Calculated properties

PET-OMAD-S (machine-learned potential) gives AgSn₂InTe₄ [Imma, no. 74] (Imma order with 46% unlike pairs) a cell volume per atom of 28.3 A^3/atom.

PET-OMat-S (machine-learned potential) gives NaFeSb₂O₆ [R3, no. 146] (remark: not the ground state) a cell volume per atom of 14.0 A^3/atom.

rev-vdW-DF2 gives 2H-MoS2 [P63/mmc] a cell volume per atom of 18.1 A^3/atom. As measured, it has a volume of 17.86 Å³/atom (diffraction).

DFT (r2SCAN) predicts that In₁₁Sn [P6/mmm, no. 191] has a cell volume per atom of 26.6 A^3/atom.

DFT (r2SCAN) gives AgNi₂Sn₄ [R3̄m, no. 166] a cell volume per atom of 19.9 A^3/atom.

DFT (r2SCAN) predicts that cubic spinel CdIn₂O₄ (+1% biaxial strain in the (110) plane) has a cell volume per atom of 14.1 A^3/atom. Experiment gives unstrained CdIn2O4 (Fd-3m) a volume of 13.75 Å³/atom (diffraction).

DFT (r2SCAN) predicts that Zr₂Cu₄Zn₅ [Fmmm, no. 69] has a cell volume per atom of 15.2 A^3/atom.

DFT (PBEsol) predicts that Co₂Ni₃Pt₃Al₄ [Pc, no. 7] (2 + 2 superlattice) has a cell volume per atom of 12.7 A^3/atom.

EAM (force field) predicts that Ti₂Ag [I4/mmm, no. 139] has a cell volume per atom of 17.9 A^3/atom.

DFT (r2SCAN) predicts that NpS₂ [P4/nmm, no. 129] has a cell volume per atom of 20.8 A^3/atom.

DFT (r2SCAN) predicts that defect chalcopyrite ZnAl₂Se₄ has a cell volume per atom of 24.2 A^3/atom. When it is measured, the volume is 23.58 Å³/atom (diffraction).

DFT (r2SCAN) gives FeSi₄P₄ [P1, no. 1] a cell volume per atom of 15.9 A^3/atom.

DFT (PBEsol) gives Sr₂TiO₃F₂ [P4/nmm, no. 129] a cell volume per atom of 13.8 A^3/atom.

DFT (r2SCAN) gives Ga₄S₄SeTe [C2/m, no. 12] (at 12 GPa) a cell volume per atom of 17.1 A^3/atom.

DFT (r2SCAN) predicts that CsPd4Se2Cl4 [I-42m] has a cell volume per atom of 26.4 A^3/atom.

DFT (r2SCAN) predicts that HfIrPtZn [I4̄m2, no. 119] has a cell volume per atom of 15.7 A^3/atom.

EAM (force field) predicts that W₅Ag [Cmmm, no. 65] has a cell volume per atom of 16.4 A^3/atom.

r²SCAN+D4 gives cinnabar (HgS) (-4.5% biaxial strain in the (10-10) plane) a cell volume per atom of 23.3 A^3/atom. In experiments on unstrained HgS (P3221), the volume is 23.55 Å³/atom (diffraction).

r²SCAN+rVV10 predicts that (NH4)2MoO4 [C2/m] has a cell volume per atom of 9.3 A^3/atom.

DFT (r2SCAN) gives CaCe₂RhPt₂Pb₃ [Amm2, no. 38] a cell volume per atom of 23.5 A^3/atom.

DFT (PBEsol) predicts that Ag₆Al [I4/mmm, no. 139] has a cell volume per atom of 16.4 A^3/atom.

DFT (r2SCAN) predicts that CaS₃ [Aea2, no. 41] has a cell volume per atom of 22.4 A^3/atom.

PET-OMAD-S+D3(BJ) (machine-learned potential) predicts that ordered Hg₀.₅Mg₀.₅Se [Pmc2₁, no. 26] (+1.2% biaxial strain in the (001) plane) has a cell volume per atom of 26.8 A^3/atom.

vdW-DF3-opt2 gives Cs₂NaP [P6₃/mmc, no. 194] a cell volume per atom of 37.3 A^3/atom.